Calculated properties

| compound | space group | case | experimental value | functional | volume per atom [Å3/atom] |
|---|---|---|---|---|---|
| defect chalcopyrite HgGa2S4 | I-4 | - | volume 22.21 Å³/atom (diffraction) | r2SCAN+rVV10 | 22.4 |
| Tl2FBr | R-3m | - | - | SG4 | 27.2 |
| InAsSe | Pnma | - | - | r2SCAN+rVV10 | 26.8 |
| cubic perovskite BaNbO3 | Pm-3m | at 2 GPa | BaNbO3 (Pm-3m) at ambient pressure: volume 13.18 Å³/atom (diffraction) | vdW-DF2 | 14.6 |